{"formula": "CaTl3 (Pm-3m, 4 atoms per cell, diffraction)", "source": "measured", "cell volume": "110.2 Å³, or 27.54 Å³ per atom"}
{"formula": "K2SiF6 (hieratite, Fm-3m, 36 atoms per cell, X-ray powder diffraction)", "source": "measured", "cell volume": "548.1 Å³, or 15.23 Å³ per atom"}
{"formula": "Ta5N6 (P63/mcm, Z = 2, diffraction)", "source": "measured", "cell volume": "240.2 Å³, or 10.92 Å³ per atom"}
{"formula": "LiCoO2 (R-3m, hexagonal axes, Z = 3, powder X-ray diffraction)", "source": "measured", "cell volume": "96.39 Å³, or 8.03 Å³ per atom"}
{"formula": "Cs2AgInBr6 (cubic double perovskite, Fm-3m, Z = 4, powder, XRD)", "source": "measured", "cell volume": "1331 Å³, or 33.27 Å³ per atom"}
{"formula": "GaAgI4O12 (P-1, 36 atoms per cell, 298 K, diffraction)", "source": "measured", "cell volume": "524.6 Å³, or 14.57 Å³ per atom"}
{"formula": "UIr2 (Fd-3m, Z = 8, diffraction)", "source": "measured", "cell volume": "423.4 Å³, or 17.64 Å³ per atom"}
{"formula": "PtPb (P63/mmc, Z = 2, diffraction)", "source": "measured", "cell volume": "85.35 Å³, or 21.34 Å³ per atom"}
{"formula": "MgAu3 (Cmcm, 64 atoms per cell, diffraction)", "source": "measured", "cell volume": "1083 Å³, or 16.92 Å³ per atom"}
{"formula": "PWO5 (Pnma, 28 atoms per cell, single crystal, single-crystal X-ray diffraction at room temperature)", "source": "measured", "cell volume": "383.6 Å³, or 13.70 Å³ per atom"}
{"formula": "NdOF (R-3m, hexagonal axes, 18 atoms per cell, diffraction)", "source": "measured", "cell volume": "265.2 Å³, or 14.74 Å³ per atom"}
{"formula": "USb2 (Fe2As type, P4/nmm, 6 atoms per cell, x-ray diffraction)", "source": "measured", "cell volume": "159.5 Å³, or 26.59 Å³ per atom"}